{"formula": "BaLa₂ZnO₅", "sg": "I4/mcm", "xc": "r2SCAN, at 300 K with vibrations", "volume at 300 K with vibrations by r2SCAN [Å³ per atom]": 15.58, "experiment": "volume 15.37 Å³/atom (diffraction)"}